Task: estimate the r2SCAN meta-GGA result for ClEuO4W [C2/m] (remark: the magnetic order is undecided).
Answer: maximum local magnetic moment 6.00 Bohr magnetons, saturation magnetization 0.54 T and energy of the lowest non-ferromagnetic order relative to the ferromagnetic state 0.0 meV per magnetic atom

Task: estimate the r2SCAN+U result for MoSbO4 [I41md].
Answer: maximum local magnetic moment 1.68 Bohr magnetons, saturation magnetization 0.00 T and energy of the lowest non-ferromagnetic order relative to the ferromagnetic state -39 meV per magnetic atom

Task: estimate the r2SCAN meta-GGA result for Ag3F12K5 [R-3].
Answer: maximum local magnetic moment 0.79 Bohr magnetons, saturation magnetization 0.00 T and energy of the lowest non-ferromagnetic order relative to the ferromagnetic state -71 meV per magnetic atom

Q: What does r2SCAN+rVV10 give for AgC2ITi4 [P-6m2]?
A: The maximum local magnetic moment is 0.24 Bohr magnetons, the saturation magnetization is 0.13 T, the unsigned degree of spin polarisation at E_F is 5 % and the energy of the lowest non-ferromagnetic order relative to the ferromagnetic state is 4.4 meV per magnetic atom.

Task: estimate the r2SCAN+U+rVV10 result for Cl6MnNaRb2 [I4/mmm].
Answer: maximum local magnetic moment 3.76 Bohr magnetons, saturation magnetization 0.18 T and energy of the lowest non-ferromagnetic order relative to the ferromagnetic state 6 meV per magnetic atom

Q: What does DFT (PBEsol) give for BiO6TaU [P-1]?
A: The maximum local magnetic moment is 1.60 Bohr magnetons, the saturation magnetization is 0.20 T, the unsigned degree of spin polarisation at E_F is 100 % and the energy of the lowest non-ferromagnetic order relative to the ferromagnetic state is 46 meV per magnetic atom.

Task: estimate the r2SCAN+U result for α-Ni2O4Si (remark: the magnetic order is undecided).
Answer: maximum local magnetic moment 1.72 Bohr magnetons, saturation magnetization 0.33 T and energy of the lowest non-ferromagnetic order relative to the ferromagnetic state -4 meV per magnetic atom
When Ni2O4Si (Pnma) is measured, the ordered moment is 2.03 μB (for Ni, 2 K, neutron powder diffraction).

Q: What does r2SCAN+U give for Ce2O9Ti3 [P4/mmm] (remark: the magnetic order is undecided)?
A: The maximum local magnetic moment is 0.95 Bohr magnetons, the saturation magnetization is 0.13 T and the energy of the lowest non-ferromagnetic order relative to the ferromagnetic state is 0.0 meV per magnetic atom.

Task: estimate the r2SCAN meta-GGA result for Co8Fe14ZnZr6 [R3m].
Answer: maximum local magnetic moment 2.88 Bohr magnetons, saturation magnetization 1.29 T, unsigned degree of spin polarisation at E_F 38 % and energy of the lowest non-ferromagnetic order relative to the ferromagnetic state 40 meV per magnetic atom

Q: What does r2SCAN meta-GGA give for CeNp3O8 [Cmmm]?
A: The maximum local magnetic moment is 2.63 Bohr magnetons, the saturation magnetization is 0.66 T and the energy of the lowest non-ferromagnetic order relative to the ferromagnetic state is 8 meV per magnetic atom.

Q: What does r2SCAN meta-GGA give for Fe3NV [P4/mmm]?
A: The maximum local magnetic moment is 2.77 Bohr magnetons, the saturation magnetization is 1.55 T, the unsigned degree of spin polarisation at E_F is 39 % and the energy of the lowest non-ferromagnetic order relative to the ferromagnetic state is 62 meV per magnetic atom.

Task: estimate the DFT (PBE) result for Fe4Rh5Sb [C2/m].
Answer: maximum local magnetic moment 3.10 Bohr magnetons, saturation magnetization 0.00 T, unsigned degree of spin polarisation at E_F 0.0 % and energy of the lowest non-ferromagnetic order relative to the ferromagnetic state -18 meV per magnetic atom

Task: estimate the r2SCAN+U+rVV10 result for MnInCl3 [Pm-3m].
Answer: maximum local magnetic moment 4.42 Bohr magnetons, saturation magnetization 0.00 T and energy of the lowest non-ferromagnetic order relative to the ferromagnetic state -49 meV per magnetic atom

Task: estimate the r2SCAN+U result for F6O2RuV [P1] (remark: the magnetic order is undecided).
Answer: maximum local magnetic moment 0.89 Bohr magnetons, saturation magnetization 0.03 T, unsigned degree of spin polarisation at E_F 65 % and energy of the lowest non-ferromagnetic order relative to the ferromagnetic state -65 meV per magnetic atom

Task: estimate the r2SCAN meta-GGA result for AlCo4Fe2Nb [P4/mmm].
Answer: maximum local magnetic moment 3.19 Bohr magnetons, saturation magnetization 1.37 T, unsigned degree of spin polarisation at E_F 48 % and energy of the lowest non-ferromagnetic order relative to the ferromagnetic state 215.2 meV per magnetic atom

Q: What does r2SCAN+rVV10 give for CsFeSe3Sn [Fmmm]?
A: The maximum local magnetic moment is 3.33 Bohr magnetons, the saturation magnetization is 0.00 T and the energy of the lowest non-ferromagnetic order relative to the ferromagnetic state is -326 meV per magnetic atom.

Task: estimate the r2SCAN meta-GGA result for CuGe2Sc2 [C2/m].
Answer: maximum local magnetic moment 0.13 Bohr magnetons, saturation magnetization 0.05 T, unsigned degree of spin polarisation at E_F 22 % and energy of the lowest non-ferromagnetic order relative to the ferromagnetic state 7.5 meV per magnetic atom

Q: What does r2SCAN+rVV10 give for Ca2MgMn6P6 [R-3]?
A: The maximum local magnetic moment is 3.83 Bohr magnetons, the saturation magnetization is 0.00 T and the energy of the lowest non-ferromagnetic order relative to the ferromagnetic state is -430 meV per magnetic atom.

Task: estimate the r2SCAN meta-GGA result for AgIrF7 [C2].
Answer: maximum local magnetic moment 0.89 Bohr magnetons, saturation magnetization 0.00 T and energy of the lowest non-ferromagnetic order relative to the ferromagnetic state -21 meV per magnetic atom

Task: estimate the r2SCAN meta-GGA result for Cs2Fe2O3Se [R32].
Answer: maximum local magnetic moment 3.38 Bohr magnetons, saturation magnetization 0.00 T and energy of the lowest non-ferromagnetic order relative to the ferromagnetic state -565 meV per magnetic atom

Task: estimate the r2SCAN meta-GGA result for F5RbRe [P4/mmm].
Answer: maximum local magnetic moment 1.42 Bohr magnetons, saturation magnetization 0.00 T and energy of the lowest non-ferromagnetic order relative to the ferromagnetic state -75 meV per magnetic atom

Q: What does r2SCAN+rVV10 give for GdCl [P-3m1]?
A: The maximum local magnetic moment is 7.26 Bohr magnetons, the saturation magnetization is 0.00 T, the unsigned degree of spin polarisation at E_F is 0.0 % and the energy of the lowest non-ferromagnetic order relative to the ferromagnetic state is 0.0 meV per magnetic atom.

Q: What does r2SCAN meta-GGA give for BePdTi [Pnma]?
A: The maximum local magnetic moment is 0.29 Bohr magnetons, the saturation magnetization is 0.13 T, the unsigned degree of spin polarisation at E_F is 36 % and the energy of the lowest non-ferromagnetic order relative to the ferromagnetic state is 6 meV per magnetic atom.

Q: What does r2SCAN meta-GGA give for Cl2Eu2HfO4 [I4/mmm] (remark: the magnetic order is undecided)?
A: The maximum local magnetic moment is 5.97 Bohr magnetons, the saturation magnetization is 0.00 T and the energy of the lowest non-ferromagnetic order relative to the ferromagnetic state is 0.0 meV per magnetic atom.

Q: What does r2SCAN meta-GGA give for USbAs [P4/nmm]?
A: The maximum local magnetic moment is 2.11 Bohr magnetons, the saturation magnetization is 0.00 T, the unsigned degree of spin polarisation at E_F is 0.0 % and the energy of the lowest non-ferromagnetic order relative to the ferromagnetic state is -23 meV per magnetic atom.

Task: estimate the DFT (PBE) result for alpha-MnO3Sr [P6_3/mmc].
Answer: maximum local magnetic moment 2.23 Bohr magnetons, saturation magnetization 0.00 T and energy of the lowest non-ferromagnetic order relative to the ferromagnetic state -159 meV per magnetic atom
In the lab, MnO3Sr (Pm-3m) shows an ordered moment of 2.6 μB (for Mn, 77 K, neutron diffraction).

Task: estimate the r2SCAN+U result for Li2NiO8W2 [P-1].
Answer: maximum local magnetic moment 1.71 Bohr magnetons, saturation magnetization 0.00 T and energy of the lowest non-ferromagnetic order relative to the ferromagnetic state -4 meV per magnetic atom
In experiments on it, the ordered moment is 1.8 μB (triclinic, for Ni, 1.5 K, neutron powder diffraction).

Task: estimate the r2SCAN+U result for FeKMnO4 [P2_1/m] (remark: the magnetic order is undecided).
Answer: maximum local magnetic moment 3.95 Bohr magnetons, saturation magnetization 0.25 T and energy of the lowest non-ferromagnetic order relative to the ferromagnetic state -32 meV per magnetic atom

Q: What does HSE06 hybrid DFT give for Ca2CrO3 [Immm]?
A: The maximum local magnetic moment is 2.71 Bohr magnetons, the saturation magnetization is 0.00 T and the energy of the lowest non-ferromagnetic order relative to the ferromagnetic state is -308 meV per magnetic atom.

Task: estimate the r2SCAN+rVV10 result for Ga2MnSb2 [Ibam].
Answer: maximum local magnetic moment 3.31 Bohr magnetons, saturation magnetization 0.33 T, unsigned degree of spin polarisation at E_F 50 % and energy of the lowest non-ferromagnetic order relative to the ferromagnetic state 33 meV per magnetic atom

Q: What does r2SCAN meta-GGA give for FeNiBe2 [I4/mmm]?
A: The maximum local magnetic moment is 2.33 Bohr magnetons and the unsigned degree of spin polarisation at E_F is 7 %.

Task: estimate the r2SCAN meta-GGA result for B2Fe2Mn3 [Amm2].
Answer: maximum local magnetic moment 3.23 Bohr magnetons, saturation magnetization 0.35 T, unsigned degree of spin polarisation at E_F 30 % and energy of the lowest non-ferromagnetic order relative to the ferromagnetic state -33 meV per magnetic atom